Computed values

With r2SCAN, we obtain for tetragonal SrIrAl₅ (P4/mmm, No. 123) a Vzz(Sr) of 0.90 ×10²¹ V/m², a quadrupole asymmetry parameter for strontium of 0.00, a magnitude of CQ(Sr) of 6.62 MHz and a highest nuclear quadrupole resonance frequency of strontium of 1.10 MHz.

Calculations on tetragonal RbNa₂VS₄ (I4̄2m, No. 121) with r2SCAN+rVV10 yield a me* (DOS) of 1.3 mₑ, an effective density of states in the conduction band at 300 K of 3.7e+19 per cm³, an energy of the next conduction band above the lowest one of 0.09 eV, a hole effective mass mh* of 1.9 mₑ, a mh* (DOS) of 4.1 mₑ and a valence-band effective DOS at 300 K of 2.1e+20 per cm³.

With HSE06, we obtain for Ca3SnF2 (Cmcm) a theoretical VBM–CBM gap of 1.45 eV.

With HSE06+SOC, we obtain for hole transport in orthorhombic BaY₂S₄ (Pnma, No. 62) a thermopower at 600 K for a doping level of 1e+18 cm⁻³ of 608 uV/K, a thermopower at 600 K for a doping level of 1e+19 cm⁻³ of 411 uV/K, a thermopower at 600 K for a doping level of 1e+20 cm⁻³ of 223 uV/K and a thermopower at 600 K for a doping level of 1e+21 cm⁻³ of 87 uV/K.

Calculations on a (101)-oriented surface of tetragonal Th₂Tl (I4/mcm, No. 140) with r2SCAN yield a surface energy γ of 1.11 J/m^2.

With r2SCAN, we obtain for Rb2PdF4 (P4/mmm) a formation energy relative to the convex hull of 0.0 meV/atom, a cohesive energy of the solid of 3.68 eV/atom and a density of 4.02 g/cm3.

Calculations on trigonal LaScNi₂Ge₂ (P3̄m1, No. 164) with r2SCAN yield a G of 63.6 GPa, an E of 160 GPa, a Poisson coefficient of 0.26, a density of 6.82 g/cm3, an incompressibility K of 109 GPa and a universal anisotropic index of 0.35.

Calculations on orthorhombic titanium monosilicide (TiSi) (Cmcm, No. 63) with LDA yield a N(E) within ~0.4 eV of EF of 0.438 states/eV per atom.

Calculations on monoclinic CeFe₂TiO₆ (P2₁/c, No. 14) with r2SCAN+U yield an average Ce Bader charge of 2.37 e, an average Fe Bader charge of 1.46 e, an average Ti Bader charge of 2.41 e and an average O Bader charge of -1.28 e.

Calculations on orthorhombic LaCuSi₂ (Cmcm, No. 63) with r2SCAN yield a maximum ρλ over the transport axes of 27.4 ×10⁻¹⁶ Ω m².

With r2SCAN, we obtain for Ni2Ru2Rh7 (P-1) a local magnetic moment on Ni of 0.59 μB.

Calculations on a film of Pa(110) on In(101) with r2SCAN+rVV10 yield an interfacial work of separation of 2.26 J/m^2, a minimum atom–atom distance between film and substrate of 3.32 Å and a work function of Pa minus that of In of -0.384 eV.

With r2SCAN+rVV10, we obtain for Sr2CaSbN (P4/mmm) a hole eff. mass (ab plane) of 0.32 mₑ and an effective mass of holes in the c direction of 0.56 mₑ.

With MACE-MPA-0 (machine-learned potential), we obtain for cubic NbFe₄Pd (F4̄3m, No. 216) a formation energy per atom of -0.13 eV/atom.

With SevenNet-l3i5 (machine-learned potential), we obtain for RuCo2Ni (P-6m2) an arithmetic mean of the Voigt and Reuss shear moduli of 75.07 GPa, a Young's modulus (Voigt–Reuss–Hill average) of 199.6 GPa, an elastic stiffness c11 of 307.9 GPa, an elastic stiffness c12 of 177.4 GPa, an elastic stiffness c13 of 113.2 GPa and an elastic stiffness c33 of 332.6 GPa.

Calculations on tetragonal KSrRu₃As₃ (P4/nmm, No. 129) with r2SCAN+rVV10 yield a bulk modulus B of 49 GPa.

Calculations on rock-salt scandium arsenide (Fm3̄m, No. 225) with r2SCAN yield a relative increase in electrical resistivity with temperature at 300 K of 0.39 % per K, a ρ(77 K) of 1.8 micro-ohm cm, a ρ_wire (8 nm, 300 K, best of three axes) of 68 micro-ohm cm, a current-weighted MFP at 300 K of 30 nm, a transport relaxation time τtr (Drude model, 300 K) of 40 fs and an electronic part of the thermal conductivity at 300 K derived from the electrical resistivity via the W–F law of 41 W/m-K.

Calculations on orthorhombic Sr₂ZnAs₂ (Cmc2₁, No. 36) with r2SCAN and r2SCAN+rVV10 (remark: signs depend on the cell's orientation) yield an ionic contribution to the Pockels coefficient r42 of -0.38 pm/V, an ionic contribution to the Pockels coefficient r13 of 0.44 pm/V, an ionic contribution to the Pockels coefficient r51 of 0.18 pm/V, an ionic contribution to the Pockels coefficient r33 of -1.33 pm/V and an ionic contribution to the Pockels coefficient r23 of 0.87 pm/V.

Calculations on the (001) surface of Cs2CoO3 (Cmce) (ending in CsO over CsO and Co, from the bulk band edges) with HSE06 yield a surface electron affinity χ of 1.92 eV.

Calculations on a neutral palladium vacancy in cubic Sc₂PdAg (Fm3̄m, No. 225) (32-atom cell) with optB88-vdW yield a N(E) within ~0.4 eV of EF of 0.927 states/eV per atom.

In the lab, Bi (R-3m) shows a Debye temperature of 120 K (compiled low-temperature limit). With r2SCAN+rVV10, we obtain for rhombohedral bismuth an ω_max of 122 cm-1, an average phonon frequency ⟨ω⟩ of 72 cm-1, a TD derived from the average phonon frequency of 138 K, a maximum phonon gap of 19 cm-1, an energy of zero-point lattice vibrations of 13.4 meV/atom and a cv at 298 K of 0.118 J/g·K.

Calculations on mobile electrons in orthorhombic BaAgAuSe₂ (Cmme, No. 67) with HSE06+SOC yield a thermopower at 300 K for a doping level of 1e+18 cm⁻³ of -491 uV/K, a thermopower at 300 K for a doping level of 1e+19 cm⁻³ of -296 uV/K, a thermopower at 300 K for a doping level of 1e+20 cm⁻³ of -122 uV/K and a thermopower at 300 K for a doping level of 1e+21 cm⁻³ of -46 uV/K.

With r2SCAN, we obtain for tetragonal Ti₆RuRh (I4/mmm, No. 139) (on the lattice of Zr6RuRh) an elastic stiffness c33 of 69.50 GPa, an elastic stiffness c44 of 22.91 GPa, a Poisson's ratio (Voigt–Reuss–Hill average) of 0.232, a longitudinal acoustic velocity (polycrystalline average) of 4.054 km/s, an isotropic aggregate VS of 2.396 km/s and a θD from elastic constants of 290.3 K.

With r2SCAN, we obtain for tetragonal Y₂Ni₃AgGe₄ (P4̄m2, No. 115) a L* of 73, an a* value of 4, a b* coordinate in CIELAB colour space of 0.00 and a chroma in the CIE L*a*b* colour space of 4.

With HSE06, we obtain for Ni4PdPt (F-43m) a theoretical VBM–CBM gap of 0.00 eV.

Calculations on Alᵢ diffusion in polar orthorhombic hafnia (singly positive) with RPA+ on HSE06's orbitals (remark: this method missed its lab check) yield a migration energy along the [0 0 1] direction of 2.12 eV.

Calculations on tetragonal AlTiTaO₆ (P4₂nm, No. 102) with r2SCAN yield a formation energy relative to the convex hull of 25 meV/atom, a cohesive energy of the solid of 6.92 eV/atom, a density of 6.29 g/cm3 and a SOC-corrected formation energy of -3.222 eV/atom.

Calculations on orthorhombic LiSrTa₂O₆(OH) (Ama2, No. 40) with GW (G₀W₀@r2SCAN) yield a theoretical VBM–CBM gap of 4.47 eV.

Calculations on monoclinic Ba₄PdGa (C2/c, No. 15) with r2SCAN yield a formation energy per atom of -0.35 eV/atom.

Calculations on Al3VO6 (C2) with r2SCAN+U yield a largest atomic magnetic moment of 1.49 μB, a magnetisation μ0M of 0.00 T and an E(lowest non-FM order) − E(FM) of -41 meV per magnetic atom.

With r2SCAN, we obtain for hexagonal Ta₂BAs (P6₃/mmc, No. 194) a L* of 74, an a* value of 2, a b* coordinate in CIELAB colour space of 6 and a chroma in the CIE L*a*b* colour space of 6.

Calculations on the amorphous SiO₂/Mo₃In interface with r2SCAN with HSE06 band edges (remark: a learned potential made the glass; doubtful) yield a barrier height ΦBp of 5.023 eV.